Table 7. Electron affinity of some elements
Element	EA (kJ/mol)
niobium	89
molybdenum	72
ruthenium	101
rhodium	110